First-principles data

Q: What does r2SCAN+rVV10 give for PuSnBr5 (P2_1/m)?
A: The other spins edge below the valence band top is 0.69 eV and the other spins edge above the conduction band bottom is 1.39 eV.

Task: estimate the r2SCAN+rVV10 result for ThSn2N (P4/nmm).
Answer: spin polarisation of the current, negative for the minority spin 0.00 %, root-mean-square Fermi velocity 12.23 10⁵ m/s, lowest plasma frequency of any direction 0.83 eV, resistivity times mean free path 17.2 10⁻¹⁶ Ω m², resistivity times mean free path, along the best axis 11.6 10⁻¹⁶ Ω m² and resistivity times mean free path, along the worst axis 697.7 10⁻¹⁶ Ω m²

Q: What does r²SCAN give for PdInGa3 (P2_1/m)?
A: The electrons per atom (filled shells, Ga 4s) is 1.1, the band centre from the Fermi level (filled shells, Ga 4s) is -6.15 eV, the electrons per atom (filled shells, Ga 4p) is 2.0 and the band centre from the Fermi level (filled shells, Ga 4p) is -4.05 eV.

Q: What does r2SCAN with HSE06 band edges give for V(N) in InGa2N3 (Cmc2_1) (4a (0, 0.19, 0.59))?
A: The emission width at 300 K (electron capture at charge +2) is 0.45 eV.

Task: estimate the HSE06 with spin–orbit coupling result for Sn5TeS4 (C2/m).
Answer: undoped Seebeck coefficient (third, 600 K) -21 μV/K and undoped Seebeck coefficient (third, 900 K) -16 μV/K

Task: estimate the r2SCAN+rVV10 result for K3La2CeSe6 (C2/m).
Answer: site moments (Ce) 1.01 μB

Q: What does r2SCAN+U give for Na2Mn2RhO6 (C2/m)?
A: The magnetisation is 0.65 T and the spin polarisation at Fermi level is 100 %.

Q: What does r2SCAN+rVV10 and r2SCAN give for AgTeS (P1)?
A: The electron Frohlich coupling is 0.564, the electron polaron binding is 11 meV, the electron polaron mass is 0.27 m_e, the hole Frohlich coupling is 0.786, the hole polaron binding is 15 meV and the hole polaron mass is 0.49 m_e.

Task: estimate the r2SCAN+rVV10 result for TlAg5Te4 (Immm).
Answer: states at Fermi level with spin-orbit coupling 0.31 per eV per atom

Task: estimate the r²SCAN result for Hf2CoIrAs2 (Pm).
Answer: energy above hull 26 meV/atom, cohesive energy 5.94 eV/atom, density 12 g/cm³ and formation energy with spin-orbit coupling -0.880 eV/atom

Q: What does r2SCAN+rVV10 give for NdOI (P4/nmm) (remark: 4f levels left out)?
A: The calculated least direct gap is 4.14 eV, the calculated band gap with spin-orbit coupling is 3.64 eV and the calculated least direct gap with spin-orbit coupling is 3.81 eV.

Task: estimate the HSE result for YSiF7 (P2_1/c).
Answer: calculated band gap 10.22 eV

Task: estimate the r²SCAN result for neutral V(Co) in Zr2Co2In (P4/mbm) (Co-rich limit).
Answer: unrelaxed formation energy 0.90 eV and change of net moment 1.2 μB

Q: What does r²SCAN give for Ba2ZnCdSn2 (C2/m)?
A: The energy of formation is -0.65 eV per atom.

Q: What does r2SCAN with HSE06 band edges give for Si(B) in Sr6CaHf(BO3)6 (R-3)?
A: The transition level above valence band (+1/-1) is 4.77 eV and the transition level below conduction band (+1/-1) is 1.70 eV.

Q: What does r2SCAN+rVV10 give for C7H5BrO2 (C2/c)?
A: The field gradient Vzz (Br) is 76.8 ×10²¹ V/m², the field gradient's asymmetry (Br) is 0.19, the quadrupole coupling size (Br) is 574 MHz and the highest NQR line (Br) is 288 MHz.

Q: What does r²SCAN give for β-ZrSi?
A: The rms displacement along one axis at 0 K (Zr) is 0.033 Å and the rms displacement along one axis at 0 K (Si) is 0.045 Å.

Q: What does r²SCAN give for Cu2FeSnS4 (P-42m) (300 K)?
A: The median free path (heat carriers) is 140 nm, the median speed (heat carriers) is 2.3 km/s and the median lifetime (heat carriers) is 57 ps.

Task: estimate the r²SCAN result for Y2NiZn (P2_1/m).
Answer: plasma energy 3.0 eV, root mean square Fermi speed 0.29 ×10⁶ m/s, states of both spins at Fermi level 0.88 per eV per atom, electron phonon coupling lambda 0.55, transport electron phonon coupling 0.55 and phonon energy below which half of the transport coupling lies 13 meV

Task: estimate the r²SCAN result for Na4CuPu3S8 (R-3m).
Answer: mean Bader basin volume (Na) 9.3 Å³, mean Bader basin volume (Cu) 13.2 Å³, mean Bader basin volume (Pu) 19.2 Å³ and mean Bader basin volume (S) 30.9 Å³

Experimentally, In5P2As3 (alloy, F-43m) has a band gap of 0.79 eV (film, 77 K, photoluminescence).
Q: What does HSE give for In5P2As3 (R3m)?
A: The calculated band gap is 0.70 eV.

Task: estimate the r2SCAN+U result for PbVF6 (P-1).
Answer: mean Bader charge (Pb) 1.70 e, mean Bader charge (V) 2.45 e and mean Bader charge (F) -0.69 e

Task: estimate the r²SCAN result for La3PSe2 (Immm).
Answer: calculated band gap 0.00 eV

As measured, unstrained ZnGeAs2 (I-42d) has a band gap of 1.15 eV.
Q: What does evGW0@r2SCAN give for chalcopyrite ZnGeAs2 (biaxially strained by +1.2% in the (110) plane)?
A: The calculated smallest direct gap is 1.052 eV.